Simulation summary

| Crystal | Symmetry | System | Method | Remark | Result | experiment |
|---|---|---|---|---|---|---|
| La₂NSeF | C2/m | - | r2SCAN meta-GGA | - | shear modulus 30.3 GPa; Young's modulus 78.3 GPa; Poisson ratio 0.29; density 5.85 g/cm³; hydrostatic bulk modulus 59.7 GPa; universal anisotropy index 1.5 | - |
| CaLa₄Y₃S₈ | R-3m | - | r2SCAN meta-GGA | - | interband ε2 (0.5 eV) 40; interband ε2 (0.75 eV) 9.7; interband ε2 (1 eV) 4.0; interband ε2 (1.25 eV) 2.3; interband ε2 (1.5 eV) 1.7; interband ε2 (2 eV) 1.9 | - |
| SrGdCuTe2Se | Cmcm | - | r2SCAN+rVV10 | - | hole mass (along a) 0.35 m_e; hole mass (along b) 0.66 m_e; hole mass (along c) 1.6 m_e | - |
| TiGa₂ | I4₁/amd | - | HSE06 hybrid DFT | - | density of states within about 0.4 eV of the Fermi level 0.296 states/eV per atom | - |
| La3NiCu3 | P-1 | Fe substituting for Cu (next to 2 Cu), 1 in 12 | r2SCAN meta-GGA | - | lattice constant a 3.986 Å; lattice constant b 5.725 Å; lattice constant c 15.00 Å; change in volume per atom -0.155 % | - |
| Ca3PbH2 | Cmcm | - | r2SCAN+SOC | The undoped crystal's own electrons and holes change the coefficient by 10 μV/K or more up to 10¹⁸ per cm³ at 300 K, up to 10¹⁹ at 600 K and up to 10²⁰ at 900 K, and the second set's often at heavier doping and lower temperature too. Those values, of which some even have their sign reversed, hang on the gap, and on giving electrons and holes the same relaxation time. r2SCAN usually makes a gap too narrow. HSE06 gives these bands a gap of 0.26 eV | undoped Seebeck coefficient (a, 300 K) 270 μV/K; undoped Seebeck coefficient (a, 600 K) 160 μV/K; undoped Seebeck coefficient (a, 900 K) 76 μV/K; undoped Seebeck coefficient (b, 300 K) -169 μV/K; undoped Seebeck coefficient (b, 600 K) -136 μV/K; undoped Seebeck coefficient (b, 900 K) -124 μV/K | - |
| Ba₇Mn(BO₃)₆ | R-3 | - | r2SCAN+U | - | mean Bader charge (Ba) 1.63 e; mean Bader charge (Mn) 2.06 e; mean Bader charge (B) 2.39 e; mean Bader charge (O) -1.54 e | - |
| Ca₈Fe₃N₈ | C2/m | - | r2SCAN meta-GGA | - | shear modulus 48.4 GPa; Young's modulus 122 GPa; Poisson ratio 0.26; density 3.32 g/cm³; hydrostatic bulk modulus 81.7 GPa; universal anisotropy index 0.18 | - |
| Cs₂PdF₆ | Fm-3m | - | PET-MAD-S 1.6 (machine-learned potential) | - | volume 20.3 Å³/atom | volume 20.25 Å³/atom (diffraction) |
| CaAg₅ | F-43m | - | HSE06 hybrid DFT | - | lowest optical phonon at the zone centre (negative if imaginary) 47.16 cm⁻¹ | - |
| KHBr₂ | I4/mcm | - | DFT-LDA | - | formation energy -1.31 eV/atom | - |
| Cu₃ZnF₇ | R3m | - | r2SCAN+U | - | plasma frequency 0.32 eV; rms Fermi velocity 0.49 ×10⁵ m/s; resistivity times mean free path 253 ×10⁻¹⁶ Ω m²; lowest plasma frequency 0.29 eV; highest plasma frequency 0.37 eV; resistivity times mean free path along best axis 181 ×10⁻¹⁶ Ω m² | - |
| TlMnSnBr₅ | C2/c | - | r2SCAN+U+rVV10 | - | distance to the next valence band of its spin 0.30 eV | - |
| pyrite-type germanium(IV) oxide | - | - | r2SCAN meta-GGA | - | calculated band gap 1.93 eV | GeO2 (rutile, P42/mnm): band gap 4.6 eV |
| MnRuIrGa | R3m | - | HSE06 hybrid DFT | - | density of states within about 0.4 eV of the Fermi level 0.329 states/eV per atom; largest spin moment on one atom 3.860 μB | - |
| Y₄RuIr₂ | R-3m | - | r2SCAN meta-GGA | - | interband ε2 (0.5 eV) 59; interband ε2 (0.75 eV) 52; interband ε2 (1 eV) 40; interband ε2 (1.25 eV) 27; interband ε2 (1.5 eV) 22; interband ε2 (2 eV) 12 | - |